crystal & symmetry & system & functional & remark & result & measured \\
\hline
CsSb₄O₆I & P6/mmm & - & rev-vdW-DF2 & - & crystal density 4.91 g/cc & - \\
tetragonal platinum monosulfide & - & uniaxial strain ε = -1.5% along [001] & GGA-PBE & doubtful & orientationally averaged effective hole mass (harmonic average) 0.439 m0 & - \\
ordered Mg₀.₅Zn₀.₅O & P3m1 & - & rigid-ion Morse (force field) & - & volume per atom 11.8 Å^3/atom & - \\
antifluorite lithia & - & +2.4% isotropic strain within the (111) plane & GGA-PBEsol & - & unit cell dimension a 4.640 Å; crystal density 1.988 g/cc; average nearest-neighbour interatomic distance 1.963 Å; shortest O–neighbor distance in the first coordination shell 1.963 Å; maximum distance from O to its first-shell neighbors 2.024 Å; strain perpendicular to the (111) plane -1.268 % & unstrained Li2O (Fm-3m): a = 4.606 Å (neutron scattering); unstrained Li2O (fluorite, Fm-3m): density = 2.01 g/cm³ (X-ray) \\
BaSrMg₄Bi₄ & P3̄m1 & uniaxial strain ε = +2.4% along [11̄00] & MACE-MPA-0+D3(BJ) (machine-learned potential) & - & E(ε) − E(0) 2.996 meV atom⁻¹; applied uniaxial stress (σ > 0 for tension) 1.246 GPa & - \\
SrCd2As2 & P-3m1 & - & revTPSS & - & theoretical E_gap 0.36 eV & - \\
NaLi₂As & Fm3̄m & - & r2SCAN meta-GGA & - & crystal density 2.84 g/cc; E_compound − E_competing phases 20 meV atom⁻¹; energy of cohesion 2.49 eV atom⁻¹ & - \\
ordered InTe₀.₅Se₀.₅ & R3m & - & r2SCAN+D3(BJ) & - & volume per atom 32.7 Å^3/atom & - \\
Na2CoSiO4 & I-4 & - & r2SCAN+U & - & largest atomic magnetic moment 2.50 Bohr magnetons; volume magnetization μ_0M 0.00 T; energy gain of the FM state over the most stable alternative spin configuration -1 meV per magnetic atom & Na2CoSiO4 (phase not stated): ordered moment = 2.7 μB (for Co, 1.2 K) \\
Mn₃Co₆Ge₂Te & Immm & - & r2SCAN meta-GGA & - & crystal density 8.98 g/cc; E_compound − E_competing phases 111 meV atom⁻¹; energy of cohesion 4.17 eV atom⁻¹; DOS at the Fermi level 0.22 per eV per atom & - \\
K2PdC2 & P-3m1 & - & HSE06@PBE & - & theoretical smallest direct gap 2.331 eV & smallest direct gap = 2.55 eV (powder, diffuse reflectance) \\
Cu & Fm-3m & at 3 GPa & SCAN & - & near-Fermi-level density of states (DOS, window half-width ≈ 0.2 eV) 0.282 states/eV per atom; average Fermi velocity 11.47 10⁵ m/s & - \\
Er₃Pt₂(0001) & R3̄ & - & r2SCAN meta-GGA & - & surface energy γ 1.13 J/m^2 & - \\
ZrTi₄CoSb₂ & I4/mcm & - & r2SCAN meta-GGA & - & formation energy -0.44 eV atom⁻¹ & - \\
alpha-sodium cobalt oxide & - & - & GGA-PBEsol & - & Voigt–Reuss–Hill shear modulus 94.13 GPa; modulus of elasticity (Hill average) 234.6 GPa; elastic constant C11 337.3 GPa; elastic constant C12 93.24 GPa; elastic constant C13 79.20 GPa; elastic constant C33 231.9 GPa & - \\
NaAuS & Cmcm & - & HSE06 hybrid DFT & - & theoretical E_gap 2.99 eV & - \\
YRu2Ge2 & I4/mmm & - & PET-OMAD-S (machine-learned potential) & - & volume per atom 17.3 Å^3/atom & volume = 17.56 Å³/atom (diffraction) \\
YMn₃O₆ & C2/m & - & r2SCAN meta-GGA & - & formation energy -2.52 eV atom⁻¹ & - \\
Li3CrF6 & Pna21 & - & PBE0 & - & largest atomic magnetic moment 2.41 Bohr magnetons; volume magnetization μ_0M 0.00 T; energy gain of the FM state over the most stable alternative spin configuration 0.0 meV per magnetic atom & - \\
MoC gate on 1.8-nm-thick HfO₂ and 0.4-nm-thick SiO₂ with a capping plane containing 1 Al and an oxygen plane containing 3 N & - & - & GGA-PBE & - & work per unit area to separate the interface into two free surfaces 6.68 J/m^2 & - \\
Na₅O₂Cl & I4/mcm & - & r2SCAN+rVV10 & - & crystal density 2.30 g/cc; E_compound − E_competing phases 114 meV atom⁻¹; energy of cohesion 3.04 eV atom⁻¹ & - \\
Hf2Rh4GaSb & P4/mmm & - & r2SCAN meta-GGA & - & net spin moment 0.00 μB per atom & - \\
Ba₂MnBi₂ & Ibam & double counting: following, kelvin: 600 & PBEsol+DMFT at 600 K, paramagnetic & - & E_g (DMFT, paramagnetic) 0.3 eV; largest long-time local moment (z component, paramagnetic DMFT) 4.7 Bohr magnetons; largest instantaneous local magnetic moment along one axis from DMFT 4.77 Bohr magnetons & - \\
PbAs₂O₆ & P3̄1m & - & GGA-PBEsol & - & volume per atom 12.8 Å^3/atom & - \\
matlockite-type BaFCl & - & - & PET-OMAD-S (machine-learned potential) & - & elastic constant C44 19.11 GPa; Hill-averaged Poisson ratio 0.314; polycrystalline longitudinal sound velocity 3.867 km s⁻¹; aggregate shear-wave velocity V_S 2.015 km s⁻¹; Debye characteristic temperature from elastic data 237.1 K & C44 = 20.4 GPa (sound velocities) \\
YSe (yttrium monoselenide) & I4/mmm & substitutional chlorine on the selenium site, -2.4% biaxial strain in the (001) plane, 1/16 doping & GGA-PBEsol & - & substitutional energy 1.06 eV & - \\
Al₇P₄As₃ & R3m & - & GGA-PBE & - & formation energy -0.56 eV atom⁻¹ & - \\
Ni₂Mo₃O₈ & P6₃mc & - & r2SCAN+U & - & crystal density 6.23 g/cc; E_compound − E_competing phases 127 meV atom⁻¹ & - \\
AuCu3-type ScGa₃ & - & -0.75% isotropic strain within the (111) plane & GGA-PBEsol & doubtful & electron-phonon coupling parameter 0.527 & unstrained ScGa3 (Pm-3m): electron–phonon coupling constant = 0.45 (by McMillan's formula, inverted McMillan formula from Tc and the Debye temperature) \\
Ta4WB5 & Cmcm & - & GGA-PBE & - & crystal density 14.30 g/cc; E_compound − E_competing phases -1 meV atom⁻¹; energy of cohesion 7.96 eV atom⁻¹; DOS at the Fermi level 0.27 per eV per atom & - \\
ordered ZnTe₀.₂₅Se₀.₇₅ & P4̄3m & - & PBEsol+D3 & - & orientationally averaged effective hole mass (harmonic average) 0.219 m0; Voigt–Reuss–Hill shear modulus 22.36 GPa; modulus of elasticity (Hill average) 60.51 GPa; elastic constant C11 87.07 GPa; elastic constant C12 59.48 GPa & - \\
Ba₄Pt₂Sn & I4̄2d & - & HSE06 hybrid DFT & - & theoretical E_gap 0.40 eV & - \\